| Crystal | Symmetry | System | Functional | Remark | Result | experimental value |
|---|---|---|---|---|---|---|
| Co2FeGeO6 | R3 | - | r2SCAN+U | - | mean Bader basin volume V_Bader of Co 8.1 Å³; mean Bader basin volume V_Bader of Fe 7.8 Å³; mean Bader basin volume V_Bader of Ge 6.1 Å³; mean Bader basin volume V_Bader of O 11.0 Å³ | - |
| tetragonal ZnCoSr₂N | P4/mmm, #123 | - | r2SCAN | - | highest NQR transition frequency for N 0.991 MHz | - |
| tetragonal ZnPt₅Rh₄ | P4/mmm, #123 | - | PET-OMat-S (machine-learned potential) | - | average volume per atom 15 Å³ per atom | - |
| Zn2SeS | P-4m2 | Li on Zn's site, in the growth that favours it most | r2SCAN with HSE06 band edges | further charges may be stable | ΔHf (EF = E_VBM + Eg/2) -0.05 eV | - |
| rhombohedral Cu₃IrZr₄ | R3̄m, #166 | - | r2SCAN | - | Zr-4d N(EF) per eV per Zr atom 1.21; Ir-5d N(EF) per eV per Ir atom 0.21; Cu-3d N(EF) per eV per Cu atom 0.22 | - |
| triclinic C₁₁H₈O₄ | P1̄, #2 | - | r2SCAN+rVV10 | - | elastic stiffness C45 8.1 GPa; elastic stiffness C46 2.8 GPa; elastic stiffness C56 1.0 GPa | - |
| tetragonal Pd₁₂YLa₃ | P4/mmm, #123 | - | r2SCAN | - | La-5d N(EF) per eV per La atom 0.34; La-4f N(EF) per eV per La atom 0.027; Y-4d N(EF) per eV per Y atom 0.28; Pd-4d N(EF) per eV per Pd atom 0.058 | - |
| tetragonal In₂Cu₂Sr | I4/mmm, #139 | - | PBEsol | - | density 6.884 g/cm³; average distance from each atom to its closest neighbor 2.718 angstrom; lattice parameter a 4.383 angstrom; cell parameter along the c axis 11.16 angstrom; mean distance between the copper site and the 5 closest atoms 2.645 angstrom | - |
| rhombohedral BeCd₆S₇ | R3m, #160 | - | PBEsol | - | Debye temperature from elastic wave velocities 221.3 K | - |
| Ca4InSb | P4/mmm | (101) surface, 12.9 Å film | r2SCAN+SOC | - | calculated bandgap 0.2 eV | - |
| Ag4Au3Ga2 | C2/m | - | r2SCAN | - | interband part of Im ε(ω) at a photon energy of 3 eV 5.6; interband part of Im ε(ω) at a photon energy of 5 eV 4.5 | - |
| zincblende ZnTe | - | v_Zn-Hᵢ pair | HSE06 | v_Zn–H_i(-3) is lower with its parts further apart | E_bind (EF at the CBM, energy cost of separating the pair) -0.65 eV | - |
| tetragonal NiZrSc₄ | P4/mmm, #123 | - | r2SCAN | metallic, and in good metals electrons carry most of the heat | K/μ 2.24; longitudinal wave velocity 5.10 km s⁻¹; shear sound velocity 2.70 km s⁻¹; mean sound velocity vm 3.02 km s⁻¹; TD 322 K; minimum lattice thermal conductivity 0.75 W/m·K | - |
| orthorhombic TaSnGaO₆ | Pbcn, #60 | - | HSE06 | - | formation energy from the elements -2.2 eV atom⁻¹ | - |
| rhombohedral Bi₆SeO₁₂ (213̄4) surface | R3̄, #148 | terminated by 2 O, with 3 O beneath, from the bulk band edges | HSE06 | - | surface ionization energy 6.1 eV | - |
| Pt5AlSn | P4/mmm | - | r2SCAN | - | total DOS at the Fermi energy calculated with SOC 0.45 per eV per atom | - |
| tetragonal EuCs₂I₄ | I4/mmm, #139 | - | r2SCAN+U | - | average europium spin moment with its induced spin polarisation included 6.95 μB | - |
| tetragonal FeYbO₄ | I4₁/amd, #141 | - | r2SCAN+U | - | average volume per atom 13 Å³ per atom | - |
| tetragonal AlNi₄Mg₂LiO₈ | I4/mmm, #139 | - | r2SCAN+U | - | shear modulus of elasticity 118 GPa; elastic modulus 293 GPa | - |
| tetragonal ordered CuIn₀.₅Ga₀.₅S₂ | I4̄, #82 | - | r2SCAN | - | temperature coefficient of the valence band edge at room temperature (fixed lattice) 0.00 meV/K; zero-point renormalization of the valence band maximum at fixed lattice parameters 20 meV; electron–phonon renormalisation of the valence band maximum at room temperature with fixed lattice parameters 15 meV | - |
| monoclinic CrPb₂O₅ | C2/m, #12 | - | HSE06 | - | calculated bandgap 3.0 eV | CrPb2O5 (C2/m): band gap = 2.2 eV (film, spectral photoconductivity) |
| Ti2VAu | P42/mmc | - | HSE06 | - | formation energy from the elements -0.2 eV atom⁻¹ | - |
| monoclinic Np₃TlLi₂Se₆ | C2/m, #12 | - | r2SCAN+rVV10 | - | Li–Se nearest-neighbor distance 2.78 angstrom; Np–Se nearest-neighbor distance 2.87 angstrom; Tl–Se nearest-neighbor distance 3.12 angstrom | - |
| monoclinic CuLiO₂ | C2/m, #12 | - | r2SCAN shifted to the HSE06 gap | - | refractive index at 589 nm for light polarized at 7° to a 1.78; 589 nm index of refraction with vibration direction nearly normal to (001) 2.71; index of refraction for b-polarized light (589 nm) 2.94 | - |
| monoclinic wolframite-type CuWO4 | P2/c | - | r2SCAN | - | K0 145 GPa | CuWO4 (P-1): bulk modulus = 139 GPa |
| rhombohedral Ru₃Ti₂Sb₂ (112̄0) surface | R3m, #160 | 10.9 Å film | N12 | - | surface ionization energy 3.7 eV | - |
| tetragonal AgKF₄ | I4/mcm, #140 | v_Ag×, 24-atom cell, from the pure elements | r2SCAN | - | E_f 6.9 eV | - |
| rhombohedral TiNbCN | R3m, #160 | - | r2SCAN | - | lowest Γ-point phonon frequency excluding acoustic modes (imaginary reported as negative) 173.2 cm-1 | - |
| Ge3Si11 | R3m | +2.4% uniaxial strain along [1-100], other dimensions held | r2SCAN | - | lowest Γ-point phonon frequency excluding acoustic modes (imaginary reported as negative) 55.92 cm-1 | - |
| tetragonal Ca₂SF₂ | I4/mmm, #139 | - | MGGAC | - | calculated bandgap 4.2 eV | - |
| orthorhombic WYN₃ | Cmcm, #63 | at 600 K | r2SCAN | - | median phonon MFP for thermal transport 24 nm; median group velocity of heat-carrying phonons 3.0 km s⁻¹; median relaxation time of heat-carrying phonons 7.5 ps | - |
| monoclinic Tl₂LaAcSeS₃ | Pm, #6 | - | HSE06 | - | formation energy from the elements -1.7 eV atom⁻¹ | - |